Calculated properties

Rb3ReN3 (P21/c) by an optimally tuned hybrid with spin-orbit coupling -> calculated E_g 3.10 eV
FLaO3Se (P-1) by HSE06 -> calculated E_g 5.87 eV
Al4La3S12Y (Pm) by HSE06 -> calculated E_g 3.07 eV
Ni12O13 (C2/m) by r2SCAN+U+rVV10 -> calculated E_g 0.00 eV
Hf2Se5SnTe (Cm) by HSE06+D3 -> calculated E_g 0.44 eV
germanium dioxide (Fddd) by DSH -> calculated E_g 5.81 eV; vs experimental value: GeO2 (rutile, P42/mnm): band gap = 4.68 eV (10 K, optical absorption)
C13H12AgN3S2 (P-1) by r2SCAN+rVV10 -> calculated E_g 2.54 eV
Al4Ca2Pt3Rh (P-4m2) by r2SCAN -> calculated E_g 0.00 eV
K2NiF4-type strontium orthotitanate by vdW-DF2 -> calculated E_g 1.94 eV; vs experimental value: band gap = 3.33 eV (Ruddlesden-Popper n=1 layered perovskite, tetragonal, powder, UV-Vis diffuse reflectance)
BaP3 (C2/m) by GW (G0W0 from r2SCAN) -> calculated E_g 1.31 eV
BCuS2 (P21) by v2-sregTM -> calculated E_g 1.28 eV; vs experimental value: BCuS2 (I-42d): band gap = 3.61 eV (powder, UV-Vis diffuse reflectance)
C10H15N5O2 (P-1) by HSE06 -> calculated E_g 3.95 eV